According to r2SCAN+rVV10, C7H5NO4 [P-1, #2] has an electron band mass of 3.60 m0.
At the r2SCAN level, Sc2MnC3 [Pbam, #55] shows a formation energy from the elements of -0.47 eV/atom.
At the HSE06 level, MoF3 [R-3c] shows a calculated bandgap of 4.03 eV.
At the r2SCAN level, BaCu8P4 [I4/m, #87] shows a V/N of 15.2 Å3/atom. In the lab, it shows a volume of 15.49 Å³/atom (diffraction).
At the r2SCAN level, Sr2PbO4 [Pbam, #55] shows a high-frequency dielectric constant of 4.25, an ionic dielectric constant ε_ion of 9.32, a RI of 2.06, a birefringence δ of 0.127, a reflectivity below the band gap of 0.120 and an electronic polarizability of 13.6 Å³ per formula unit.
At the LDA level, HfRu2Cd [P4/mmm, #123] shows a formation energy from the elements of -0.17 eV/atom.
At the GFN1-xTB (tight binding) level, ordered Ga0.25Al0.75As [P-43m, #215] shows a V/N of 22.2 Å3/atom.
At the r2SCAN level, Sc6AlP2Se3 [C2/m] shows a real part ε1 of the complex permittivity for 633 nm light of 1.3 and an imaginary part of the relative permittivity at 633 nm of 9.9.
At the r2SCAN level, Zr2FeRh [P4/mmm, #123] shows a ρ × λ (worst axis) of 13.6 ×10⁻¹⁶ Ω m².
At the PET-OMat-S (machine-learned potential) level, Fe3Pd4 [C2/m, #12] shows a lowest ω_opt(Γ) (< 0 if imaginary) of 96.92 1/cm.
According to r2SCAN, Y2Ni2Si [C2/c, #15] has a hyperbolic spectral bandwidth Δ(ħω) of 0.00 eV and an absorptive part ε2 of the interband dielectric function averaged from 800 to 2500 nm of 38.
At the r2SCAN+rVV10 level, C16H18CuN4O12 [P-1, #2] shows an electron band mass of 4.00 m0.
According to r2SCAN, the C–N antisite pair in Ti4CN3 [Pm-3m, #221] (charge: 0) has an energy cost of swapping two nearby atoms of -0.01 eV.
According to HSE06, CaSnCl4 [C2/m, #12] has a calculated monolayer band gap of 4.00 eV.
According to PBEsol, Cs2NaCdF6 [Fm-3m, #225] ((001) in-plane biaxial strain of +3.6%, no out-of-plane cell relaxation) has a lowest ω_opt(Γ) (< 0 if imaginary) of 53.67 1/cm.
At the r2SCAN+rVV10 and r2SCAN level, PbCl2-type SnCl2 shows an electron polaron coupling constant α of 5.39, an electron polaron binding energy of 134 meV, a hole polaron coupling constant (Froehlich alpha) of 5.43, a h⁺ polaron binding energy of 139 meV and an average LO phonon energy of 23 meV.